Calculated properties

| Formula | Space group | System | measured | Functional | Result |
|---|---|---|---|---|---|
| cadmium zinc selenide (Cd2ZnSe3) | No. 44 | - | Cd2ZnSe3 (alloy, P63mc): band gap = 1.99 eV (295 K, photoluminescence) | DD-r2SCANH with spin-orbit coupling | calculated electronic band gap 1.89 eV |
| barium zinc phosphide (Ba2Zn2P3) | No. 12 | at 300 K | - | r2SCAN+rVV10 | median mean free path (MFP) of heat-conducting phonons 17 nm; thermal-conductivity-weighted median phonon group velocity 2.3 km/s; κ-weighted median phonon relaxation time 7.0 ps |
| Ni-Rh compound Ni2Rh | No. 71 | - | - | r2SCAN+SOC | m_orb(Ni) for M ∥ b 0.057 μ_B; orbital magnetic moment of nickel with spins along c 0.051 μ_B |
| potassium strontium bismuth chloride (KSrBiCl6) | No. 163 | - | - | r2SCAN+rVV10 | vibrational Helmholtz energy A_vib at 50 K 21 meV per atom; vibrational Helmholtz energy A_vib at 100 K 14 meV per atom; vibrational Helmholtz energy A_vib at 200 K -14 meV per atom; vibrational Helmholtz energy A_vib at 298 K -54 meV per atom; vibrational Helmholtz energy A_vib at 600 K -219 meV per atom; vibrational Helmholtz energy A_vib at 1000 K -498 meV per atom |
| zavaritskite (bismuth oxide fluoride) | No. 129 | - | - | the Bethe-Salpeter equation for an X-ray absorption spectrum (on r2SCAN's bands) | BSE absorption cross-section at the first O K-edge peak 3.43 Mb |
| ClSeY | No. 59 | - | - | an estimate of Ce³⁺'s light (r2SCAN+U ΔSCF and a learned potential's force constants) | estimated Ce³⁺ Stokes shift 0.33 eV; estimated spectral width of each of the two luminescence bands of trivalent cerium at 300 K 221 meV |
| zirconium tin phosphide (Zr5Sn3P) | No. 193 | neutral phosphorus vacancy defect (VP), P-rich | - | r²SCAN | unrelaxed defect formation energy 2.60 eV; change in total magnetic moment 0.0 μ_B |
| Be-Re compound Be2Re | No. 194 | (10-10) facet, 7.5 Å film | - | PBEsol | work function Φ 4.65 eV |